According to r²SCAN, Li2TlLuO4 (space group P21/m, #11) has a volume of 12.0 Å³/atom.
At the PET-MAD-S 1.6 (machine-learned potential) level, CsCl-type RuSi (space group Pm-3m) (-3% uniaxial strain along [110]) shows a volume of 12.2 Å³/atom.
According to PET-OMat-S (machine-learned potential), lanthanum hexaboride (space group Pm-3m, #221) (-0.8% biaxial strain in the (001) plane) has a volume of 10.1 Å³/atom. When unstrained LaB6 (Pm-3m) is measured, the volume is 10.26 Å³/atom (diffraction).
At the r²SCAN level, PaRuB2 (space group Pnma, #62) shows a volume of 12.6 Å³/atom.
According to r2SCAN+rVV10, Sc3AlCl3 (space group Pm-3m, #221) has a volume of 21.5 Å³/atom.
According to r2SCAN+rVV10, ZnAs (space group F-43m) has a volume of 21.8 Å³/atom. As measured, ZnAs (Pbca) has a volume of 19.46 Å³/atom (100 K, diffraction).
According to r2SCAN+rVV10, Na4Si5O12 (space group Ima2) has a volume of 13.3 Å³/atom.
According to GFN1-xTB (tight binding), BN (space group P-6m2) (at 6 GPa) has a volume of 7.7 Å³/atom. As measured, BN (F-43m) at ambient pressure has a volume of 5.91 Å³/atom (diffraction).
According to rSCAN, zinc(II) selenide (-0.8% biaxial strain in the (001) plane) has a volume of 22.4 Å³/atom. Experimentally, unstrained ZnSe (F-43m) has a volume of 22.76 Å³/atom (diffraction).
According to PBE, cubic barium difluoride (space group Fm-3m, #225) (+1.5% uniaxial strain along [110]) has a volume of 20.0 Å³/atom. In the lab, unstrained BaF2 (Fm-3m) shows a volume of 19.86 Å³/atom (diffraction).
According to LDA, In3NAs2 (space group Imm2) has a volume of 22.4 Å³/atom.
According to HSE06+D3, PdSBr2 (space group P-1) has a volume of 24.4 Å³/atom.